Simulation summary

Task: estimate the PBEsol result for Cu2AsTe [P-6m2].
Answer: bulk modulus 103 GPa

Task: estimate the r2SCAN result for PtLu [Pnma].
Answer: bulk modulus 121 GPa

Task: estimate the r2SCAN result for AlZnHf4C2 [P-6m2].
Answer: bulk modulus 139 GPa

Task: estimate the MACE-MPA-0 (machine-learned potential) result for TiNi2Ge2 [I4/mmm].
Answer: bulk modulus 169 GPa

Task: estimate the rev-vdW-DF2 result for AlB2-type HfB2 [P6/mmm].
Answer: bulk modulus 258 GPa
When HfB2 (P6/mmm) is measured, the bulk modulus is 210 GPa (298 K, derived from measured Young's and shear moduli; common value for TiB2, ZrB2 and HfB2).

Q: What does PBEsol give for Ir2MnGa [P4/mmm]?
A: The bulk modulus is 257 GPa.

Q: What does r2SCAN give for Al4Ga3AuBa2 [P-4m2]?
A: The bulk modulus is 59 GPa.

Q: What does PET-OMAD-S (machine-learned potential) give for AlZn3Mg2 [R-3m]?
A: The bulk modulus is 67 GPa.

Q: What does r2SCAN give for In5Au2Sr [Immm]?
A: The bulk modulus is 59 GPa.

Q: What does r2SCAN give for ZnBi2O5 [Pbca]?
A: The bulk modulus is 107 GPa.

Task: estimate the r2SCAN result for Nb3CaO6 [Immm].
Answer: bulk modulus 184 GPa

Q: What does r²SCAN+rVV10 give for ZnAg2GeTe4 [I-42m]?
A: The bulk modulus is 48 GPa.

Q: What does optB88-vdW give for rocksalt TiC?
A: The bulk modulus is 254 GPa.
In experiments on TiC (Fm-3m), the bulk modulus is 240 GPa.

Task: estimate the r²SCAN+U result for ScCrNbO6 [P-31c].
Answer: bulk modulus 185 GPa

Q: What does PBEsol give for Mo4Co3 [P6/mmm]?
A: The bulk modulus is 291 GPa.

Q: What does r2SCAN give for o-Zr3N4?
A: The bulk modulus is 206 GPa.
In experiments on Zr3N4 (cubic (c-Zr3N4), I-43d), the bulk modulus is 219 GPa.